{"compound": "Sr₆Mg₂(CO₄)(BO₃)₄", "space_group": "Fd3̄, No. 203", "method": "r²SCAN", "volumetric mass density [g cm⁻³]": 3.92, "energy relative to competing phases [meV/atom]": 119, "crystal binding energy relative to isolated atoms [eV per atom]": 6.02}
{"compound": "KCdSb₃O₆", "space_group": "R3, No. 146", "method": "r²SCAN", "formation energy from the elements [eV per atom]": -1.29}
{"compound": "NaV4O10", "space_group": "P21/c", "method": "r2SCAN+U", "volumetric mass density [g cm⁻³]": 3.37, "energy relative to competing phases [meV/atom]": 12}
{"compound": "GdMgBC₂", "space_group": "C2/m, No. 12", "method": "r²SCAN", "volumetric mass density [g cm⁻³]": 5.12, "crystal binding energy relative to isolated atoms [eV per atom]": 5.76}
{"compound": "cubic Rb₂S", "system": "+0.8% biaxial strain in the (001) plane", "method": "GGA-PBE", "theoretical minimum direct band gap [eV]": 2.512}
{"compound": "As₂Sb₂S₃Te₃", "space_group": "Cm, No. 8", "method": "PBE+D3(BJ)", "formation energy from the elements [eV per atom]": -0.12}
{"compound": "RbInO2", "space_group": "R-3m", "system": "carriers: electrons", "method": "PBEsol, with HSE06's band energies", "μ_n from full matrix elements, maximum over axes [cm²/Vs]": 180, "electron mobility perpendicular to the c axis in a tetragonal, trigonal or hexagonal crystal [cm²/Vs]": 180, "mobility of electrons along the unique axis c of a uniaxial crystal [cm²/Vs]": 120, "weighted electron mobility μ(m*_DOS/m_e)^(3/2) [cm²/Vs]": 27, "electron momentum scattering time [fs]": 29, "HSE06 electron DOS effective mass [m_e]": 0.30}
{"compound": "Sc₂RuB₆", "space_group": "Cmmm, No. 65", "method": "GGA-PBE", "volumetric mass density [g cm⁻³]": 4.92, "energy relative to competing phases [meV/atom]": 4, "crystal binding energy relative to isolated atoms [eV per atom]": 6.58, "density of states at the Fermi energy [per eV per atom]": 0.12}
{"compound": "Nb₃Mn₈Zn₂Al₃", "space_group": "I4/mmm, No. 139", "method": "r²SCAN", "volumetric mass density [g cm⁻³]": 6.52, "crystal binding energy relative to isolated atoms [eV per atom]": 3.85, "density of states at the Fermi energy [per eV per atom]": 0.601}
{"compound": "K₂Pb₂S₃", "space_group": "I2₁3, No. 199", "method": "r²SCAN", "volumetric mass density [g cm⁻³]": 4.36, "energy relative to competing phases [meV/atom]": -4}
{"compound": "CaF2-type PtGa₂", "system": "+2% biaxial strain in the (110) plane, other dimensions held", "method": "GGA-PBEsol", "mean NN distance [Å]": 2.594, "minimum first-shell distance around Pt [Å]": 2.594, "longest Pt–neighbour distance in the first coordination sphere [Å]": 2.604}
{"compound": "RhTiTe", "space_group": "F4̄3m, No. 216", "method": "GGA-PBE", "magnetic moment [μ_B/atom]": 0.33}
{"compound": "Ta2O3(C2O4)2", "space_group": "Cmmm", "method": "r2SCAN+rVV10", "theoretical direct band gap [eV]": 2.64}
{"compound": "MgZnO2", "space_group": "P-6m2", "system": "+1% biaxial strain in the (0001) plane", "method": "GGA-PBEsol", "remark": "without LO-TO splitting", "ω_max(Γ) [1/cm]": 496}
{"compound": "Si₃As₄", "space_group": "P4̄3m, No. 215", "method": "HSE", "theoretical minimum direct band gap [eV]": 0.911}
{"compound": "NbMoS4", "space_group": "Cm", "system": "sheet, 2 layers", "method": "PBE+D3(BJ)", "cleaving energy [J/m2]": 0.61}
{"compound": "BeAl₂S₄", "space_group": "Pnma, No. 62", "method": "r2SCANh", "formation energy from the elements [eV per atom]": -1.28}
{"compound": "Li₂Mn₂O₃", "space_group": "I4/mmm, No. 139", "method": "r²SCAN", "remark": "the magnetic order is undecided", "magnetic moment [μ_B/atom]": 0.00}
{"compound": "LiAlSi2S6", "space_group": "Fdd2", "method": "r²SCAN", "magnetic moment [μ_B/atom]": 0.00}
{"compound": "BaSb₂O₆", "space_group": "P3̄1m, No. 162", "method": "PET-MAD, quasi-harmonic to first order, on a structure that the potential relaxed and DFT didn't", "orientationally averaged coefficient of linear thermal expansion α at 300 K from a machine-learned interatomic potential [ppm/°C]": 5.1, "mean linear thermal expansion coefficient from 300 to 1000 K predicted by a machine-learning potential [ppm/°C]": 6.2, "Grüneisen parameter γ at 300 K (MLIP)": 0.66, "(∂P/∂T)_V at 300 K from a machine-learned interatomic potential [MPa/K]": 1.29, "lattice thermal expansion coefficient (1/a)(da/dT) at 300 K with an ML potential [ppm/°C]": 4.1, "coefficient of thermal expansion in the b direction at 300 K calculated with a machine learning interatomic potential [ppm/°C]": 4.1}
{"compound": "PdSn₂", "space_group": "Fm3̄m, No. 225", "system": "wavelength: 633, thickness: 10", "method": "r²SCAN", "lowest of the three principal plasma energies [eV]": 6.67, "reflectance (633 nm) [%]": 64, "−ε_1/ε_2 at 633 nm": 0.17, "L* value": 86, "a*": -3, "colour coordinate b*": 3}
{"compound": "YAgTe₂", "space_group": "R3̄m, No. 166", "method": "r2SCAN+rVV10", "formation energy from the elements [eV per atom]": -1.02}
{"compound": "Pt₂Ga₃", "space_group": "P3̄m1, No. 164", "system": "+0.75% biaxial strain in the (0001) plane", "method": "GGA-PBE", "theoretical electronic band gap [eV]": 0.00}
{"compound": "YCuP₂", "space_group": "P2₁/m, No. 11", "method": "r²SCAN", "magnetic moment [μ_B/atom]": 0.00}
{"compound": "Cs3RbH4", "space_group": "Pm-3m", "method": "GGA-PBEsol", "mean atomic volume [Å³ per atom]": 29.7}
{"compound": "ordered Zr₀.₅Ti₀.₅O₂", "space_group": "I4̄m2, No. 119", "method": "rigid-ion Morse (force field)", "remark": "doubtful: the cell and its end members may not have kept one structure", "E_mix (ref. TiO₂ and ZrO₂, both I41/amd) [meV/atom]": 34.66}
{"compound": "RbEuAs₂O₇", "space_group": "R3m, No. 160", "system": "U: 5, valence: 3", "method": "r2SCAN+U, with Eu³⁺ and U = 5 eV", "r2SCAN+U energy of the highest occupied 4f state [eV]": -3.3, "position of the lowest unoccupied 4f level (r2SCAN+U) [eV]": 2.5}
{"compound": "NaAgTe", "space_group": "P6₃mc, No. 186", "method": "HSE", "theoretical direct band gap [eV]": 1.18}
{"compound": "LiZnPS4", "space_group": "I-4", "system": "Sn substituting for P, 1 in 5", "method": "r²SCAN", "theoretical largest gap near E_F [eV]": 3.127, "theoretical HOMO-LUMO gap [eV]": 0.000, "measured": "undoped LiZnPS4 (I-4): optical gap = 3.38 eV (at an unstated temperature)"}
{"compound": "In₂AlN₃", "space_group": "I4̄m2, No. 119", "method": "GGA-PBEsol", "lowest optical phonon frequency at Γ (imaginary shown as negative) [1/cm]": 102.8, "average κ_L at 300 K [W/(m·K)]": 70.27, "phonon thermal conductivity perpendicular to the c-axis at 300 K [W/(m·K)]": 81.47, "direction-averaged lattice contribution to the thermal conductivity at 300 K with every element isotopically pure [W/(m·K)]": 70.85}
{"compound": "rock-salt MgS", "space_group": "Fm-3m", "method": "r²SCAN", "volumetric mass density [g cm⁻³]": 2.66, "energy relative to competing phases [meV/atom]": -842, "crystal binding energy relative to isolated atoms [eV per atom]": 4.01, "measured": "density = 2.7 g/cm³, cohesive energy = 739 kJ/mol, or 3.83 eV per atom (heats of formation)"}
{"compound": "tungstenite (WS₂)", "space_group": "P6₃/mmc, No. 194", "system": "-1.5% uniaxial strain along [11-20]", "method": "r2SCAN+D3(BJ)", "lowest optical phonon frequency at Γ (imaginary shown as negative) [1/cm]": 25.67}